First-principles data

At the r²SCAN level, the Cs-Mg-Pb compound CsMg₄Pb₂ (space group R3̄m) shows a PDOS(E_F) of lead 6s orbitals per eV per atom of Pb of 0.008 and a PDOS(E_F) of lead 6p orbitals per eV per atom of Pb of 0.40.
According to r²SCAN+rVV10 shifted to the HSE06 gap, OsTe₂Cl₁₂ (space group P1̄) has a calculated absorption edge offset above E_g of 0.06 eV, a photon energy at which the direct absorption coefficient reaches 10 μm⁻¹ of 3.14 eV, an α_dir(589 nm) of 1.7 per μm and an ideal solar cell efficiency for a 0.5 μm thick absorber with direct absorption only of 22.0 %.
At the r²SCAN+rVV10 with HSE06 band edges level, the AlInP₂(001) [zincblende (100)]/CaAl₄O₇(100) interface shows a valence band discontinuity ΔE_v (positive if higher in AlInP₂) of 2.83 eV and a conduction band discontinuity ΔE_c (positive if higher in AlInP₂) of -0.86 eV.
According to HSE, SbSF (space group Pnma) has a calculated band-gap energy of 2.06 eV.
Experimentally, CdAs2 (I4122) has an electron mass of 0.58 m_e (in the basal plane, cyclotron resonance) and an electron mass of 0.15 m_e (along c, cyclotron resonance). According to r²SCAN+rVV10, cadmium diarsenide (CdAs₂) (space group Pna2₁) has an electron effective mass m_e* along the b direction of 0.23 m_0, an effective electron mass in the c direction of 0.25 m_0 and an effective mass of electrons along the crystallographic a axis of 0.31 m_0.
At the r²SCAN level, La₂OS₂ (space group P2₁/c) (at 300 K) shows a 50% quantile of the κ_L-weighted phonon frequency distribution for a 100 nm grain size of 54 cm⁻¹ and a 90% quantile of the κ_L-weighted phonon frequency distribution for a 100 nm grain size of 139 cm⁻¹.
According to r²SCAN, Na₂CdGe₂S₆ (space group Cc) has a ν of the strongest IR band of 338 cm⁻¹, an integrated intensity of the strongest infrared absorption band of 314 km/mol, a combined IR intensity of all vibrational modes of 2896 km/mol and a max. polar LO freq. of 448 cm⁻¹.
According to r²SCAN, CaPt8P2 (space group C2/m) has a modulus of rigidity (G) of 55.4 GPa, an elastic modulus (E) of 152 GPa, a ν of 0.37, a density of 15.5 g/cc, a B of 195 GPa and a universal anisotropy of 0.26.
At the r²SCAN level, strontium indium silicide (Sr₄InSi₃) (space group Pmm2) shows a Fermi-level density of states of 0.22 per eV per atom.
According to LDA, magnesium mercury zinc selenide (MgHgZnSe₃) (space group P3m1) (-3% biaxial strain in the (11-20) plane) (remark: doubtful: the gap is so narrow that the bands may be crossed or inverted) has a calculated lowest direct bandgap of 0.126 eV.
At the DD-RSH-CAM level, Vac_Cu in Y₃CuGeSe₇ (space group P6₃) (remark: further charges may be stable) shows a transition level (1+/1−) above E_v of 0.43 eV and a transition level (1+/1−) below E_c of 1.89 eV.
At the r²SCAN level, the Pt-In compound Pt₁₃In₉ (space group C2/m) shows a density of states at the Fermi level with spin-orbit coupling of 0.32 per eV per atom.
At the r²SCAN+rVV10 level, gadolinium monotelluride (GdTe) (space group Fm3̄m) shows an enthalpy of formation of -1.58 eV atom⁻¹.
According to r²SCAN+rVV10 with HSE06 band edges, Vac_Mg in Cu₂MgSiTe₃S (space group Cm) (remark: further charges may be stable) has a double acceptor level (1−/2−) above E_v of 0.32 eV and a double acceptor level (1−/2−) below E_c of 1.40 eV.
At the r²SCAN level, In₄AlN₄Sb (space group R3m) shows a mean atomic volume of 17.8 Å³ per atom.
At the r²SCAN+rVV10 level, Ca8As5S (space group I-4) shows a plasma energy ħω_p of 1.64 eV, a square root of the mean-square Fermi velocity of 2.33 ×10⁵ m/s, a figure of merit ρ_0λ of 46.0 ×10⁻¹⁶ Ω m², a lowest Drude plasma frequency of 1.64 eV, a highest plasma frequency ω_p in any direction of 1.65 eV and a resistivity × MFP along the best axis of 45.2 ×10⁻¹⁶ Ω m².
According to r²SCAN+rVV10, C12H11CuIN3S2 (space group P-1) has a modulus of rigidity (G) of 3.5 GPa, an elastic modulus (E) of 9.4 GPa, a ν of 0.36, a density of 2.00 g/cc, a B of 10.4 GPa and a universal anisotropy of 9.4.
According to r²SCAN, yttrium iron phosphide (YFe₄P₂) (space group P4₂/mnm) has a modulus of rigidity (G) of 64 GPa and an elastic modulus (E) of 167 GPa.
At the PET-OMat-S (machine-learned potential) level, the Mo-Cr-Ni compound MoCrNi (space group Imma) shows an arithmetic mean of the Voigt and Reuss shear moduli of 95.37 GPa, an E_VRH of 252.0 GPa, a highest phonon frequency at q = 0 for the cell used in the calculation of 393.2 cm⁻¹, a Poisson's ratio ν_H in the Hill approximation of 0.321, a longitudinal sound speed in the polycrystalline material of 6.313 km/s and a v_t (polycrystal) of 3.239 km/s.
At the r²SCAN+U level, ZnVO3 (space group P-1) shows a spin splitting between the valence band edges of 1.44 eV and an energy separation between the spin-up and spin-down conduction band minima of 0.71 eV.
According to HSE, lithium silver cerium bromide (LiAgCeBr₆) (space group P3̄1c) has a calculated band-gap energy of 1.98 eV.
At the MACE-MPA-0+D3(BJ) (machine-learned potential) level, Hg3ZnTe4 (space group Amm2) (at 2 GPa) shows a mean atomic volume of 32.1 Å³ per atom.
According to r²SCAN, Zr₂GeSb (space group R3̄m) has an incompressibility of 106 GPa.
At the r²SCAN+U level, sodium vanadium jarosite (NaV₃(SO₄)₂(OH)₆) shows a magnetic moment at the V site of 1.56 μB.
At the r²SCAN level, the Nb-W compound NbW₇ (space group P4/mmm) shows a number of electrons in occupied 4d states per Nb atom of 4.3, an occupied Nb 4d band center relative to the Fermi level of -2.76 eV, a number of electrons in occupied 5d states per W atom of 4.9 and an occupied W 5d band center relative to the Fermi level of -2.96 eV.
According to r²SCAN, tantalum niobium indium carbide (TaNbInC) (space group P6̄m2) has a CIELAB lightness L* of 73, a CIELAB a* (+ red, − green) of 2, a b* coordinate in CIELAB colour space of -3 and a C* of 4.
According to r²SCAN, calcium ruthenium carbide (Ca₂Ru₂C₃) (space group P2₁/c) has a plasma energy ħω_p of 2.87 eV, a square root of the mean-square Fermi velocity of 3.85 ×10⁵ m/s, a figure of merit ρ_0λ of 24.9 ×10⁻¹⁶ Ω m², a lowest Drude plasma frequency of 2.13 eV, a highest plasma frequency ω_p in any direction of 3.66 eV and a resistivity × MFP along the best axis of 15.0 ×10⁻¹⁶ Ω m².
At the r²SCAN level, nickel cobalt sulfide (Ni₃CoS₄) (space group P4̄3m) shows a PDOS(E_F) of nickel 3d orbitals per eV per atom of Ni of 0.78, a PDOS(E_F) of cobalt 3d orbitals per eV per atom of Co of 0.43 and a PDOS(E_F) of sulfur 3p orbitals per eV per atom of S of 0.48.
At the r²SCAN level, AgCuHgGeS₄ (space group I4̄) shows a magnetic moment per atom of 0.00 μB/atom.
At the HSE06 + spin-orbit coupling level, hole carriers in Cs-Ga compound CsGa₇ (space group R3̄m) shows a Seebeck coefficient S at T = 900 K and doping concentration 1e+18 cm⁻³ of -48 μV K⁻¹, a Seebeck coefficient S at T = 900 K and doping concentration 1e+19 cm⁻³ of -48 μV K⁻¹, a Seebeck coefficient S at T = 900 K and doping concentration 1e+20 cm⁻³ of -48 μV K⁻¹ and a Seebeck coefficient S at T = 900 K and doping concentration 1e+21 cm⁻³ of 2 μV K⁻¹.
According to r²SCAN, the La-Cu-Be compound LaCu₁₂Be (space group Fm3̄c) has a plasma energy ħω_p of 4.70 eV, a square root of the mean-square Fermi velocity of 5.92 ×10⁵ m/s and a figure of merit ρ_0λ of 14.4 ×10⁻¹⁶ Ω m².
At the r²SCAN level, the (010) surface of BaCuSn2 (space group Cmcm) (ending in half a plane of Ba over Cu) shows a vacuum work function of 1.44 eV.